Computed values

| Formula | Space group | Method | Remark | Energy of formation [eV/atom] | lab value |
|---|---|---|---|---|---|
| Al6SbAs5 | Cm | BEEF-vdW | - | -0.18 | - |
| Ir2InGa | P4/mmm | DFT-PBEsol | - | -0.24 | - |
| MoTiS2Te2 | P-6m2 | DFT (LDA) | doubtful: it includes the strain energy of another functional's geometry | -0.80 | - |
| ScPt4 | Imma | DFT-r2SCAN | - | -0.85 | - |
| NiV2Te4 | C2/m | DFT-HSE06 | - | -0.34 | - |
| grossular (Ca3Al2Si3O12) | - | BEEF-vdW | - | -3.06 | formation enthalpy = -6646.2 kJ/mol (grossular, 298 K) |
| Hg2SiTe4 | I-42m | DFT-r2SCAN | - | -0.17 | - |
| PbPr2O2 | I4/mmm | DFT-r2SCAN | - | -2.62 | - |
| HoAg8Al7O16 | P-3m1 | r²SCANh | - | -2.16 | - |
| Ba2AuSi3 | Fmmm | DFT-r2SCAN | - | -0.66 | - |
| CsSrLaBr6 | P-31c | r²SCAN+rVV10 | - | -2.23 | - |
| CsPb2ScBr8 | P-1 | r²SCAN+rVV10 | - | -1.52 | - |
| Pt5Ga3 | Cmmm | DFT-r2SCAN | - | -0.59 | - |
| CsCl-type ScAu | - | r²SCAN+rVV10, corrected for spin-orbit coupling | - | -0.88 | formation enthalpy = -152 kJ/mol |
| BaCa2PuCl8 | P2/m | r²SCAN+rVV10 | - | -2.66 | - |
| cubic calcium difluoride | - | MACE-MPA-0 (a learned potential that was trained on PBE), at its own relaxed structure and not DFT's | - | -3.91 | formation enthalpy = -1220 kJ/mol (298 K) |